First-principles data

MS2 run on ScNiGa5 (P4/mmm) finished: electronic density of states near the Fermi level (within about 0.2 eV) = 0.355 states/eV per atom
LDA (VWN) run on Ni6CoW (P4/mmm) finished: electronic density of states near the Fermi level (within about 0.2 eV) = 1.331 states/eV per atom, degree of spin polarisation around E_F = -68.34 %, largest local magnetic moment (spin contribution) = 1.729 Bohr magnetons
r²SCAN run on Ti2Ni6B (Fm-3m) finished: electronic density of states near the Fermi level (within about 0.2 eV) = 1.347 states/eV per atom
AM05 run on PbW2Ta (Ama2) finished: electronic density of states near the Fermi level (within about 0.2 eV) = 0.492 states/eV per atom
HISS run on W5Ti4 (I4/mmm) finished: electronic density of states near the Fermi level (within about 0.2 eV) = 0.814 states/eV per atom
PBEsol run on CuW3 (Immm) finished: electronic density of states near the Fermi level (within about 0.2 eV) = 0.698 states/eV per atom, Fermi-surface average of v_F = 3.926 10⁵ m/s, orientationally averaged unscreened plasma frequency = 4.994 eV, mean ρ_0 × λ over crystal directions = 9.923 10⁻¹⁶ Ω m²
PBEsol run on MoAs2 (Cmc21), +2% isotropic strain within the (001) plane finished: electronic density of states near the Fermi level (within about 0.2 eV) = 0.213 states/eV per atom, E_strain = 11.89 meV/atom, average in-plane stress (σ_xx + σ_yy)/2 (tensile > 0) = 5.650 GPa
GAM run on Au2Pt (P-3m1) finished: electronic density of states near the Fermi level (within about 0.2 eV) = 0.416 states/eV per atom, Fermi-surface average of v_F = 8.015 10⁵ m/s
HSE06 run on Hf2V3Rh (R-3m), -0.5% biaxial strain in the (0001) plane finished: electronic density of states near the Fermi level (within about 0.2 eV) = 0.294 states/eV per atom, E_strain = 0.750 meV/atom, average in-plane stress (σ_xx + σ_yy)/2 (tensile > 0) = -1.411 GPa
GFN1-xTB (tight binding) run on TiWS2Se2 (P-6m2) (remark: doubtful: it relaxed to a cell whose proportions differ from the given one's by over 8%) finished: electronic density of states near the Fermi level (within about 0.2 eV) = 0.789 states/eV per atom
r2SCAN+D3(BJ) run on Ti2SnSSe5 (Cm) finished: electronic density of states near the Fermi level (within about 0.2 eV) = 0.168 states/eV per atom
v2-sregTM run on CuTiHf (P4/nmm) finished: electronic density of states near the Fermi level (within about 0.2 eV) = 0.556 states/eV per atom
SCAN run on Hg2PbS3 (P-3m1) finished: electronic density of states near the Fermi level (within about 0.2 eV) = 0.130 states/eV per atom
r²SCAN run on VIr2Ni2 (C2/m) (remark: doubtful: the average over energy may be far from the value at the Fermi level itself, and can even change the other way) finished: electronic density of states near the Fermi level (within about 0.2 eV) = 1.216 states/eV per atom
LAK run on β-GaCo, +3% isotropic strain within the (111) plane finished: electronic density of states near the Fermi level (within about 0.2 eV) = 0.625 states/eV per atom, Fermi-surface average of v_F = 2.281 10⁵ m/s, E_strain = 24.88 meV/atom, average in-plane stress (σ_xx + σ_yy)/2 (tensile > 0) = 10.44 GPa
r²SCAN run on Ta5Pt (Cmmm) finished: electronic density of states near the Fermi level (within about 0.2 eV) = 0.644 states/eV per atom
PBEsol run on Pt3Nb (Pmmn), (100) surface, 9.1 Å thick finished: electronic density of states near the Fermi level (within about 0.2 eV) = 0.643 states/eV per atom
MS0 run on PtPd5Ta4 (Cmmm) finished: electronic density of states near the Fermi level (within about 0.2 eV) = 0.610 states/eV per atom
BLYP run on cubic perovskite FeBaO3 finished: electronic density of states near the Fermi level (within about 0.2 eV) = 0.239 states/eV per atom, degree of spin polarisation around E_F = -6.78 %, largest local magnetic moment (spin contribution) = 3.088 Bohr magnetons
PBEsol run on Tl2CuSbS4 (I-42m) finished: electronic density of states near the Fermi level (within about 0.2 eV) = 0.298 states/eV per atom
BEEF-vdW run on Cu2PtPdO4 (P2/m) finished: electronic density of states near the Fermi level (within about 0.2 eV) = 0.773 states/eV per atom
SCAN+rVV10 run on RuSr2S4 (I4/mmm), under 4 GPa pressure finished: electronic density of states near the Fermi level (within about 0.2 eV) = 0.592 states/eV per atom
TASK run on NbTi2ZrN4 (R3m) finished: electronic density of states near the Fermi level (within about 0.2 eV) = 0.406 states/eV per atom
LDA run on Ge2SiC (P-4m2), under 3 GPa pressure finished: electronic density of states near the Fermi level (within about 0.2 eV) = 0.062 states/eV per atom
r²SCAN run on ZnW2Ti3 (P4/mmm), (110) surface, 9.0 Å thick finished: electronic density of states near the Fermi level (within about 0.2 eV) = 1.235 states/eV per atom
rev-vdW-DF2 run on H2CoO2 (P-3m1) finished: electronic density of states near the Fermi level (within about 0.2 eV) = 0.918 states/eV per atom, degree of spin polarisation around E_F = -99.88 %, largest local magnetic moment (spin contribution) = 2.612 Bohr magnetons
r²SCAN run on Ti2NiAl3 (R-3m), on the lattice of Hf2NiAl3 finished: electronic density of states near the Fermi level (within about 0.2 eV) = 0.569 states/eV per atom, degree of spin polarisation around E_F = -17.21 %, arithmetic mean of the Voigt and Reuss shear moduli = 74.72 GPa, aggregate Young's modulus Y (VRH) = 176.7 GPa, elastic stiffness constant C11 = 199.5 GPa, elastic stiffness constant C12 = 43.31 GPa
r2SCAN+rVV10 run on Ni8Pd (I4/mmm) finished: electronic density of states near the Fermi level (within about 0.2 eV) = 1.230 states/eV per atom, degree of spin polarisation around E_F = -77.27 %, largest local magnetic moment (spin contribution) = 0.832 Bohr magnetons
LDA run on PtPdRb2O4 (Amm2) finished: electronic density of states near the Fermi level (within about 0.2 eV) = 0.772 states/eV per atom
r²SCAN run on PtNi (R-3m), +0.75% isotropic strain within the (10-10) plane finished: electronic density of states near the Fermi level (within about 0.2 eV) = 0.608 states/eV per atom, Fermi-surface average of v_F = 5.512 10⁵ m/s, degree of spin polarisation around E_F = -40.83 %, largest local magnetic moment (spin contribution) = 0.994 Bohr magnetons, E_strain = 1.791 meV/atom, average in-plane stress (σ_xx + σ_yy)/2 (tensile > 0) = 2.791 GPa [measured: unstrained Ni0.5Pt0.5 (alloy, Fm-3m): ordered moment 0.28 μB (for Ni, magnetic diffuse neutron scattering)]
r2SCAN+rVV10 run on Ni2Nb (P6/mmm) finished: electronic density of states near the Fermi level (within about 0.2 eV) = 1.359 states/eV per atom, Fermi-surface average of v_F = 3.193 10⁵ m/s
OFR2 run on Al2CuNi (P3m1) finished: electronic density of states near the Fermi level (within about 0.2 eV) = 0.419 states/eV per atom, Fermi-surface average of v_F = 5.497 10⁵ m/s